First-principles data

We ran Boltzmann equation in r2SCAN+rVV10 on rhombohedral Mg3In2Se6 (R-3m) (temperature: 300) and found that its mean lattice thermal conductivity at 300 K by the Boltzmann equation in r2SCAN is 3.26 W/(m K), its mean width of the phonons, as a share of their frequency, at 300 K by the Boltzmann equation in r2SCAN is 3.60 % and its share of the lattice thermal conductivity that is tunnelling between modes at 300 K by the Boltzmann equation in r2SCAN is 6.00 %.

When rock-salt mercuric selenide (Fm-3m) (pressurized to 6 GPa) is calculated with DFT-r2SCAN, the volume is 22.1 Å³/atom. As measured, HgSe (F-43m) at ambient pressure has a volume of 27.98 Å³/atom (diffraction).